First-principles data

crystal, symmetry, system, method, result, expt.
NbW2(100) surface, I4/mmm, 4.8 Å film, PBEsol, density of states within about 0.2 eV of the Fermi level 1.564 states/eV per atom, -
TiCoCuAl, P4mm, -, PBEsol, density of states within about 0.2 eV of the Fermi level 0.688 states/eV per atom; mean Fermi velocity 2.944 10⁵ m/s; shear modulus (Hill average) 71.56 GPa; Young's modulus (Hill average) 187.0 GPa; elastic constant C11 228.3 GPa; elastic constant C12 115.7 GPa, -
Al, -, at 20 GPa, LDA, "density of states within about 0.2 eV of the Fermi level 0.337 states/eV per atom; mean Fermi velocity 14.78 10⁵ m/s; Drude plasma energy (mean over directions) 12.50 eV; resistivity times mean free path, ρλ (mean over directions) 5.079 10⁻¹⁶ Ω m²", "Al (Fm-3m) at ambient pressure: plasma energy = 14.98 eV, product of resistivity and mean free path = 7.6 10⁻¹⁶ Ω m² (single crystal, by Fuchs' model, residual resistivity against thickness)"
TiCu2Al, Fm-3m, -, WC, density of states within about 0.2 eV of the Fermi level 0.419 states/eV per atom; mean Fermi velocity 5.035 10⁵ m/s, -